Calculated properties

| Formula | Space group | System | Method | Remark | ω$_{max}$(Γ) [1/cm] | measured |
|---|---|---|---|---|---|---|
| rutile GeO2 | P42/mnm | +5.4% shear strain between [001] and [100] | HSE06 | without LO-TO splitting | 869 | unstrained GeO2 (rutile-type, P42/mnm): highest zone-centre phonon 873 cm⁻¹ (300 K, micro-Raman spectroscopy) |